Computed values

Y4Ru2Au (R-3m) was studied in r2SCAN meta-GGA, where its energy above hull equals 69 meV/atom, its cohesive energy equals 5.10 eV/atom, its states at Fermi level equals 0.50 per eV per atom, its unenhanced Sommerfeld coefficient equals 8.26 mJ/(mol K²), its density equals 7.79 g/cm³ and its formation energy with spin-orbit coupling equals -0.461 eV/atom.
monoclinic Zr2Se3 (#15) was studied in r2SCAN meta-GGA, where its energy above hull equals 49 meV/atom, its cohesive energy equals 5.33 eV/atom, its states at Fermi level equals 0.45 per eV per atom, its unenhanced Sommerfeld coefficient equals 5.25 mJ/(mol K²) and its density equals 6.02 g/cm³.
Within r2SCAN meta-GGA, tetragonal Pt2PdSc3 (#123) is found to have an energy above hull of 18 meV/atom, a cohesive energy of 5.77 eV/atom, a states at Fermi level of 0.56 per eV per atom, an unenhanced Sommerfeld coefficient of 7.92 mJ/(mol K²), a density of 9.83 g/cm³ and a formation energy with spin-orbit coupling of -1.161 eV/atom.
Within r2SCAN+rVV10, orthorhombic Ba7Se5S (#63) is found to have an energy above hull of 83 meV/atom, a cohesive energy of 4.61 eV/atom, a states at Fermi level of 0.28 per eV per atom, an unenhanced Sommerfeld coefficient of 8.6 mJ/(mol K²) and a density of 4.82 g/cm³.
Within r2SCAN meta-GGA, tetragonal RuNiCa2Ge2 (#115) is found to have an energy above hull of 27 meV/atom, a cohesive energy of 4.38 eV/atom, a states at Fermi level of 0.56 per eV per atom, an unenhanced Sommerfeld coefficient of 7.92 mJ/(mol K²) and a density of 5.45 g/cm³.
Within r2SCAN meta-GGA, tetragonal Ir4ScB4 (#137) is found to have an energy above hull of 91 meV/atom, a cohesive energy of 6.86 eV/atom, a states at Fermi level of 0.42 per eV per atom, an unenhanced Sommerfeld coefficient of 8.91 mJ/(mol K²), a density of 13.65 g/cm³ and a formation energy with spin-orbit coupling of -0.475 eV/atom.
tetragonal CuAgTl2Cl6 (#139) was studied in r2SCAN+rVV10, where its energy above hull equals 10 meV/atom, its cohesive energy equals 2.93 eV/atom, its states at Fermi level equals 0.20 per eV per atom, its unenhanced Sommerfeld coefficient equals 4.8 mJ/(mol K²), its density equals 5.57 g/cm³ and its formation energy with spin-orbit coupling equals -0.905 eV/atom.
Within r2SCAN meta-GGA, hexagonal Ga6Pd4Sr (#187) is found to have an energy above hull of 49 meV/atom, a cohesive energy of 3.81 eV/atom, a states at Fermi level of 0.30 per eV per atom, an unenhanced Sommerfeld coefficient of 7.7 mJ/(mol K²) and a density of 8.10 g/cm³.
Within r2SCAN meta-GGA, monoclinic Ga3Ca2Ge (#8) is found to have an energy above hull of 76 meV/atom, a cohesive energy of 3.29 eV/atom, a states at Fermi level of 0.34 per eV per atom, an unenhanced Sommerfeld coefficient of 4.86 mJ/(mol K²) and a density of 4.73 g/cm³.
tetragonal CuCrSrAs2 (#119) was studied in r2SCAN meta-GGA, where its energy above hull equals 55 meV/atom, its cohesive energy equals 3.66 eV/atom, its states at Fermi level equals 0.38 per eV per atom, its unenhanced Sommerfeld coefficient equals 4.50 mJ/(mol K²) and its density equals 5.71 g/cm³.
La5Ru2Pt (I4/mcm) was studied in r2SCAN meta-GGA, where its energy above hull equals 46 meV/atom, its cohesive energy equals 5.25 eV/atom, its states at Fermi level equals 0.68 per eV per atom, its unenhanced Sommerfeld coefficient equals 12.88 mJ/(mol K²), its density equals 8.54 g/cm³ and its formation energy with spin-orbit coupling equals -0.504 eV/atom.
orthorhombic Ga3Mg5 (#69) was studied in r2SCAN meta-GGA, where its energy above hull equals 67 meV/atom, its cohesive energy equals 2.23 eV/atom, its states at Fermi level equals 0.35 per eV per atom, its unenhanced Sommerfeld coefficient equals 6.48 mJ/(mol K²) and its density equals 3.55 g/cm³.
Within r2SCAN meta-GGA, monoclinic AuZr2 (#12) is found to have an energy above hull of 78 meV/atom, a cohesive energy of 5.31 eV/atom, a states at Fermi level of 0.76 per eV per atom, an unenhanced Sommerfeld coefficient of 5.34 mJ/(mol K²), a density of 9.97 g/cm³ and a formation energy with spin-orbit coupling of -0.395 eV/atom.
Within r2SCAN meta-GGA, trigonal Zn2Au2Ba3P4 (#164) is found to have an energy above hull of 40 meV/atom, a cohesive energy of 3.59 eV/atom, a states at Fermi level of 0.11 per eV per atom, an unenhanced Sommerfeld coefficient of 2.8 mJ/(mol K²), a density of 6.57 g/cm³ and a formation energy with spin-orbit coupling of -0.919 eV/atom.
Within r2SCAN meta-GGA, tetragonal Al8Mn4La (#139) is found to have an energy above hull of 17 meV/atom, a cohesive energy of 3.85 eV/atom, a states at Fermi level of 0.34 per eV per atom, an unenhanced Sommerfeld coefficient of 10.5 mJ/(mol K²) and a density of 4.54 g/cm³.
Within r2SCAN meta-GGA, rhombohedral Cu6Pd12Nb (#148) is found to have an energy above hull of 34 meV/atom, a cohesive energy of 4.33 eV/atom, a states at Fermi level of 0.37 per eV per atom, an unenhanced Sommerfeld coefficient of 16.5 mJ/(mol K²) and a density of 10.89 g/cm³.
hexagonal ScSb (#194) was studied in r2SCAN+rVV10, where its energy above hull equals 6 meV/atom, its cohesive energy equals 4.63 eV/atom, its states at Fermi level equals 0.17 per eV per atom, its unenhanced Sommerfeld coefficient equals 0.82 mJ/(mol K²), its density equals 5.39 g/cm³ and its formation energy with spin-orbit coupling equals -1.125 eV/atom. In the lab, ScSb (Fm-3m) shows a cohesive energy of 774 kJ/mol (heats of formation) and a formation enthalpy of -224 kJ/mol (298 K, direct synthesis calorimetry).
cubic Fe4VHf (#216) was studied in r2SCAN meta-GGA, where its energy above hull equals 83 meV/atom, its cohesive energy equals 5.06 eV/atom, its states at Fermi level equals 0.83 per eV per atom, its unenhanced Sommerfeld coefficient equals 11.76 mJ/(mol K²), its density equals 9.19 g/cm³ and its formation energy with spin-orbit coupling equals -0.111 eV/atom.
monoclinic Ni8Fe2Ge (#12) was studied in r2SCAN meta-GGA, where its energy above hull equals 60 meV/atom, its cohesive energy equals 4.69 eV/atom, its states at Fermi level equals 0.70 per eV per atom, its unenhanced Sommerfeld coefficient equals 18.1 mJ/(mol K²) and its density equals 8.98 g/cm³.
Au14InGe (Amm2) was studied in r2SCAN meta-GGA, where its energy above hull equals 50 meV/atom, its cohesive energy equals 3.37 eV/atom, its states at Fermi level equals 0.25 per eV per atom, its unenhanced Sommerfeld coefficient equals 9.4 mJ/(mol K²), its density equals 17.15 g/cm³ and its formation energy with spin-orbit coupling equals 0.017 eV/atom.
Within r2SCAN meta-GGA, hexagonal NiScSb (#194) is found to have an energy above hull of 209 meV/atom, a cohesive energy of 4.52 eV/atom, a states at Fermi level of 0.54 per eV per atom, an unenhanced Sommerfeld coefficient of 3.81 mJ/(mol K²), a density of 6.74 g/cm³ and a formation energy with spin-orbit coupling of -0.776 eV/atom.
Within r2SCAN meta-GGA, Ba2Zn2In (Cmmm) is found to have an energy above hull of 65 meV/atom, a cohesive energy of 2.19 eV/atom, a states at Fermi level of 0.62 per eV per atom, an unenhanced Sommerfeld coefficient of 7.35 mJ/(mol K²) and a density of 5.31 g/cm³.
Within r2SCAN+rVV10, monoclinic FeMnSe4 (#12) is found to have an energy above hull of 58 meV/atom, a cohesive energy of 3.65 eV/atom, a states at Fermi level of 0.30 per eV per atom, an unenhanced Sommerfeld coefficient of 4.26 mJ/(mol K²) and a density of 5.86 g/cm³.
tetragonal GaAu3Ba2Ge4 (#115) was studied in r2SCAN meta-GGA, where its energy above hull equals 16 meV/atom, its cohesive energy equals 3.79 eV/atom, its states at Fermi level equals 0.39 per eV per atom, its unenhanced Sommerfeld coefficient equals 9.3 mJ/(mol K²), its density equals 8.97 g/cm³ and its formation energy with spin-orbit coupling equals -0.537 eV/atom.